Task: estimate the r2SCAN result for thortveitite-type In2Ge2O7 (C2/m) (+1.5% biaxial strain in the (001) plane).
Answer: lattice parameter a 6.802 Å, b-axis lattice constant 8.956 Å, lattice constant c 4.881 Å, mass per unit volume 5.587 g/cm³, ⟨dNN⟩ 1.818 Å and smallest first-neighbour distance of indium 2.138 Å
As measured, In2Ge2O7 (C2/m) has a = 6.647, b = 8.773, c = 4.918 Å (300 K, X-ray diffraction, on the paper's own axes).

Task: estimate the r2SCAN result for orthorhombic Ni₃Ge (Pmmn, #59).
Answer: lattice parameter a 4.065 Å, b-axis lattice constant 5.072 Å, lattice constant c 4.278 Å, mass per unit volume 9.366 g/cm³, ⟨dNN⟩ 2.465 Å and shortest interatomic contact 2.464 Å

Q: What does r2SCAN give for hexagonal La₂Ni₃Ge (P6̄m2, #187)?
A: The lattice parameter a is 4.117 Å, the lattice constant c is 8.207 Å, the mass per unit volume is 7.255 g/cm³ and the ⟨dNN⟩ is 2.620 Å.

Task: estimate the r2SCAN result for γ-titanium monoaluminide (P4/mmm, #123) (ε_[001] = +0.5%, uniaxial).
Answer: lattice parameter a 2.808 Å, lattice constant c 4.082 Å, mass per unit volume 3.862 g/cm³, ⟨dNN⟩ 2.808 Å, smallest first-neighbour distance of aluminum 2.808 Å and distance from aluminum to the furthest atom in its first coordination sphere 2.847 Å
In the lab, TiAl (tetragonal P4/mmm) shows a = 2.831, c = 4.067 Å (phase in multiphase Ta-doped Ti-Al alloy, XRD Rietveld refinement). In the lab, unstrained TiAl (γ, tetragonal, P4/mmm) shows a density of 3.84 g/cm³.

Q: What does HSE06 give for cubic Rb₃RhH₆ (Fm3̄m, #225) (under 3 GPa pressure)?
A: The lattice parameter a is 8.440 Å, the mass per unit volume is 4.037 g/cm³, the ⟨dNN⟩ is 2.016 Å, the smallest first-neighbour distance of rhodium is 1.650 Å, the distance from rhodium to the furthest atom in its first coordination sphere is 1.650 Å and the relative volume change is -9.481 %.

Task: estimate the r2SCAN result for Mg5InAl (P4/mmm).
Answer: lattice parameter a 4.628 Å, lattice constant c 7.586 Å, mass per unit volume 2.692 g/cm³ and ⟨dNN⟩ 2.927 Å

Task: estimate the vdW-DF3-opt2 result for weissbergite (thallium antimony disulfide) (P1̄, #2).
Answer: lattice parameter a 6.115 Å, b-axis lattice constant 6.418 Å, lattice constant c 11.808 Å, α 103.01 degrees, β 97.18 degrees and interaxial angle gamma 105.39 degrees
In experiments on it, a = 6.123, b = 6.293, c = 11.838 Å (on the paper's own axes).

Task: estimate the PBEsol result for substitutional Al on the Ni site (Al_Ni) (site 6 of 8) in orthorhombic MnFe₃Co₄Ni₈ (Pmm2, #25) (with 6.25% aluminum).
Answer: lattice parameter a 3.478 Å, b-axis lattice constant 3.544 Å, lattice constant c 13.91 Å, average of the 12 shortest interatomic distances from the doping site 2.499 Å and per-atom volume change ΔV/V0 0.643 %

Task: estimate the r2SCAN result for Ge11C (C2).
Answer: lattice parameter a 8.156 Å, b-axis lattice constant 8.081 Å and lattice constant c 6.990 Å

Q: What does r2SCAN give for Mn substituting for Bi in Sc4BiTe3 (I4/mmm) (1 in 4)?
A: The lattice parameter a is 5.898 Å, the lattice constant c is 11.89 Å, the average of the 6 shortest interatomic distances from the doping site is 2.443 Å and the per-atom volume change ΔV/V0 is -0.141 %.

Task: estimate the PBEsol result for orthorhombic MnFe₄Co₂ (Fmm2, #42).
Answer: lattice parameter a 2.771 Å, b-axis lattice constant 3.957 Å and lattice constant c 27.66 Å

Task: estimate the r2SCAN result for monoclinic Sn₅GeSi₄C₂ (Cm, #8) ((001) in-plane biaxial strain of +1%).
Answer: lattice parameter a 6.940 Å, b-axis lattice constant 11.88 Å, lattice constant c 6.851 Å, mass per unit volume 5.017 g/cm³, ⟨dNN⟩ 2.184 Å and smallest first-neighbour distance of germanium 2.138 Å